1. Sr2BiAlTe5 in Cmc21: HSE06 hybrid DFT calculated minimum direct energy gap 1.86 eV, calculated band gap with SOC 1.24 eV, calculated min. direct gap (incl. SOC) 1.37 eV
2. PaP2O6F2 in P-3m1: r2SCAN+rVV10 shifted to the HSE06 gap photon energy at which the direct absorption coefficient reaches 1 μm⁻¹ 3.92 eV, calculated absorption onset relative to the band gap 0.35 eV, photon energy at which the direct absorption coefficient reaches 10 μm⁻¹ 7.73 eV, coefficient of direct absorption for 589 nm light 0.00 per μm, maximum theoretical PV efficiency for a 0.5-micrometer-thick absorber (direct absorption only) 0.2 %
3. Ba2MnIr3O12 in R-3m, (10-11) surface, ending in O over 0.5 O (out of 2 O) and Ba and, on the other side, ending in 1.5 O (out of 2 O) over 3 O: r2SCAN meta-GGA mean specific surface energy 1.06 J/m2, mean tensile surface stress τ (in-plane average) -0.1 N/m
4. cubic BaNbO3(100) with a cubic TiN(100) overlayer: r2SCAN+rVV10 work of interfacial separation 3.11 J/m2, minimum atom–atom distance between film and substrate 2.12 Å, contact potential difference 0.207 eV
5. nickel cobalt germanide NiCo6Ge in P-6m2, hexagonal, (0001)-plane biaxial strain: +1.5%: LDA (VWN) average DOS within approximately ±0.2 eV of the Fermi level 1.210 states/eV per atom, spin polarisation near the Fermi level -68.45 %, largest local magnetic moment (spin contribution) 1.437 μ_B
6. mercury cadmium sulfide HgCdS2 in R3m, rhombohedral: HSE06 with spin–orbit coupling thermoelectric power of the undoped crystal at 600 K with density-of-states scattering -899 μV/K, thermoelectric power of the undoped crystal at 900 K with density-of-states scattering -587 μV/K
7. VTe3 in P21/m: r2SCAN+rVV10 maximum spin moment within an atomic sphere 1.79 μ_B
8. yttrium titanium rhodium arsenide Y2TiRh4As3 in P-4m2, tetragonal: r2SCAN meta-GGA yttrium electric field gradient (Vzz) -2.28 ×10²¹ V/m², quadrupole asymmetry parameter for yttrium 0.07, titanium electric field gradient (Vzz) 0.37 ×10²¹ V/m², quadrupole asymmetry parameter for titanium 0.00, magnitude of the Ti quadrupole coupling constant 2.22 MHz, position of the highest-frequency peak in the titanium NQR spectrum 0.475 MHz
9. ReOCl4 in I4, tetragonal: r2SCAN+rVV10 maximum atomic magnetic moment μ_max 0.29 μ_B, μ0M 0.00 T, energetic preference for ferromagnetism over the lowest-lying alternative ordering -1 meV per magnetic atom
10. C3H4N4Na2O7 in C2/c, monoclinic: r2SCAN+rVV10 electron effective mass at 15° from the a axis 16 m₀, effective mass of electrons along the crystallographic b axis 17 m₀, me* (15° from c*) 44 m₀
11. hafnium tungsten oxide HfWO5 in C2/m, monoclinic, +1% strain along the [001] axis, no transverse cell relaxation: AM05 directional harmonic mean hole mass ⟨1/mh*⟩⁻¹ 2.167 m₀, strain energy 1.490 meV per atom, stress along the uniaxial loading direction (positive for tension) 3.386 GPa
12. cesium telluride (Cs2Te) in Fm-3m, cubic: r2SCAN+rVV10 E_form -1.2 eV atom⁻¹ [measured: Cs2Te (Pnma): formation enthalpy = -363 kJ/mol (at 298.15 K, by solution calorimetry)]
13. potassium chromium sulfide K3CrS3 in C2/m, monoclinic: r2SCAN+rVV10 electron density-of-states effective mass 7.0 m₀, effective density of states in the conduction band at 300 K 4.7e+20 per cm³, energy separation to the next conduction band of the same spin 0.00 eV, hole mass 27 m₀, m*_DOS,h 8.7 m₀, effective density of states for holes at T = 300 K 6.4e+20 per cm³
14. silver zinc gallium sulfide AgZnGaS3 in C222, orthorhombic: r2SCAN meta-GGA E_form -0.7 eV atom⁻¹
15. Pd2In3 intermetallic in P-3m1, trigonal, uniaxial strain ε = +1% along [11-20]: PET-OMat-S (machine-learned potential) frequency of the lowest Γ-point optical mode (negative values denote imaginary frequencies) 75.77 cm⁻¹
16. MgNiAl4 intermetallic in Pmma, orthorhombic, neutral V_Mg, magnesium-rich environment: r2SCAN meta-GGA unrelaxed formation energy E_f 0.93 eV, total moment difference (final − initial) 0.0 μ_B
17. magnesium acetylide (MgC2) in P4_2/mnm, tetragonal, (110)-plane biaxial strain: +0.8%: r2SCAN meta-GGA frequency of the lowest Γ-point optical mode (negative values denote imaginary frequencies) -120.3 cm⁻¹, average high-frequency dielectric constant 3.883, n∞ (orientational average) 1.970
18. Sc2ZrNiIr2Al3 in Amm2: r2SCAN meta-GGA reflectance trough wavelength 620 nm, reflectance at the dip minimum 52 %
19. tetragonal dimolybdenum nitride, dilute O_N: r2SCAN meta-GGA (remark: with a chemical potential of -1.09 eV for the replaced atom) solution enthalpy referenced to the pure solute element -1.88 eV
20. Bi4GeTe7 in P-3m1, trigonal, V_Te, Wyckoff position 2d (1/3, 2/3, 0.65): r2SCAN+rVV10 with HSE06 band edges (remark: further charges may be stable) E_ZPL (hole capture, initial charge -2) 0.59 eV, Franck-Condon shift dFC for capture of a hole by a center of charge -2 0.40 eV, average phonon energy for hole capture in charge state -2 7 meV, HR factor S, lower limit (h⁺ capture, charge state -2) 55.8, classical hole capture barrier (q = -2) 0.02 eV
21. Sc3O2Se2 in C2/m: r2SCAN meta-GGA L* (CIELAB colour) 42, color coordinate a* 2, CIELAB b* (+ yellow, − blue) -13, C* (CIELAB color) 14
22. TiVTc2 intermetallic in Fm-3m, cubic, spin-orbit: if heavy: r2SCAN meta-GGA logarithmically averaged phonon energy ħω_log 24.9 meV, clean-limit London penetration depth (r2SCAN, with any spin-orbit correction) 34 nm, clean-limit coherence length (r2SCAN, with any SOC correction) 1248 nm, r2SCAN λ⟨ω²⟩ with spin-orbit correction where applied 288 meV²
23. NbNi3 intermetallic in R-3m, rhombohedral, (0001)-oriented surface, thickness t = 19.2 Å: r2SCAN+rVV10 average DOS within approximately ±0.2 eV of the Fermi level 0.463 states/eV per atom
24. AuCu4Ni2 intermetallic in P-1, triclinic: r2SCAN meta-GGA average DOS within approximately ±0.2 eV of the Fermi level 0.500 states/eV per atom